Simulation summary

RaCu2S2 [I4/mmm] by HSE06 -> calculated direct band gap 1.67 eV
Ba3Er4O9 [R3, no. 146] by PBEsol, harmonic -> softest optical mode frequency at q = 0 in GGA-PBEsol (negative if unstable) 35 cm-1, highest zone-centre vibrational frequency in PBEsol neglecting LO–TO splitting 667 cm-1, lowest phonon frequency at cell-doubling q-points (PBEsol, negative if imaginary) 22 cm-1, largest imaginary phonon frequency from PBEsol (shown as negative, 0 if none) 0 cm-1, upper edge of the PBEsol phonon spectrum 667 cm-1, average phonon frequency (PBEsol) 253 cm-1
Cs2NiSnCl6 [Fm-3m] by r2SCAN+rVV10 -> calculated direct band gap 1.38 eV
FeRbS2 [Immm, no. 71] by HSE06 -> calculated bandgap 2.42 eV
(001)-oriented AsLaPa3 surface [I4/mmm, no. 139] by r2SCAN -> E_vac − E_F 2.39 eV
Br6Na2S [R-3, no. 148] by r2SCAN+rVV10 -> net magnetization 0.00 Bohr magnetons per atom
Y2CrO4 [I4/mmm] by r2SCAN+U -> calculated direct band gap 2.81 eV
dibarium titanate (Ba2TiO4) [I4/mmm, no. 139] by r2SCAN -> atomic volume 15.3 A^3/atom [experimental value: Ba2TiO4 (P21/c): volume 17.61 Å³/atom (diffraction)]